Computed values

| crystal | space group | lab value | functional | remark | Pugh's ratio B/G | compressional wave velocity [km/s] | v_t [km/s] | average sound velocity [km/s] | Debye temp. [K] | glass limit of κ_lat [W/m-K] |
|---|---|---|---|---|---|---|---|---|---|---|
| Ca2MgIn | P4/mmm | - | r²SCAN | metallic, and in good metals electrons carry most of the heat | 1.37 | 4.54 | 2.76 | 3.05 | 295 | 0.59 |
| BaAuGa | #187 | - | r²SCAN | metallic, and in good metals electrons carry most of the heat | 2.78 | 2.98 | 1.47 | 1.65 | 161 | 0.35 |
| Sc4SbSe2 | #63 | - | r²SCAN | metallic, and in good metals electrons carry most of the heat | 2.32 | 5.11 | 2.67 | 2.99 | 317 | 0.74 |
| La2PdZn3Ga4 | #115 | - | r²SCAN | metallic, and in good metals electrons carry most of the heat | 2.11 | 4.37 | 2.35 | 2.63 | 290 | 0.70 |
| Y4Sn2Sb | #122 | - | r²SCAN | metallic, and in good metals electrons carry most of the heat | 1.89 | 4.32 | 2.41 | 2.68 | 262 | 0.55 |
| cubic yttrium oxide | #206 | longitudinal speed of sound 6.66 km/s (cubic, polycrystal, 298 K, resonance), transverse speed of sound 3.67 km/s (polycrystal, 99.99% dense, ultrasonic pulse-echo), Debye temperature 465 K (cubic, single crystal) | r²SCAN | - | 2.25 | 6.87 | 3.63 | 4.06 | 490 | 1.3 |
| Ti2SbTe2 | #166 | - | r2SCAN+rVV10 | metallic, and in good metals electrons carry most of the heat | 1.70 | 3.44 | 1.97 | 2.19 | 222 | 0.48 |
| BiCoO3 | Pnma | - | r2SCAN+U | - | 2.39 | 5.36 | 2.78 | 3.11 | 407 | 1.2 |
| CoPt6Cu | #225 | - | r²SCAN | metallic, and in good metals electrons carry most of the heat | 2.78 | 4.42 | 2.18 | 2.45 | 299 | 0.82 |
| Cs3NbCl8 | #186 | - | r2SCAN+rVV10 | - | 2.59 | 2.57 | 1.30 | 1.45 | 136 | 0.28 |
| NbW3Mo4 | #47 | - | r²SCAN | metallic, and in good metals electrons carry most of the heat | 2.14 | 5.81 | 3.12 | 3.48 | 411 | 1.1 |
| beta-mercury sulfide | - | HgS (cinnabar, P3121): longitudinal speed of sound 2.4 km/s, transverse speed of sound 1.27 km/s; HgS (phase not stated): Debye temperature 152 K (calorimetric, extrapolated to 0 K) | r2SCAN+rVV10 | - | 4.73 | 3.24 | 1.31 | 1.49 | 150 | 0.38 |
| ScCoAl4 | #51 | - | r²SCAN | metallic, and in good metals electrons carry most of the heat | 1.44 | 7.58 | 4.56 | 5.04 | 597 | 1.5 |
| CrNiRhIr | #25 | - | r²SCAN | metallic, and in good metals electrons carry most of the heat | 1.72 | 5.58 | 3.20 | 3.55 | 451 | 1.2 |
| La3RuTe2 | #139 | - | r2SCAN+rVV10 | metallic, and in good metals electrons carry most of the heat | 2.07 | 3.60 | 1.95 | 2.18 | 205 | 0.42 |
| Y3AsTe3 | #176 | - | r2SCAN+rVV10 | - | 1.68 | 3.62 | 2.09 | 2.32 | 208 | 0.39 |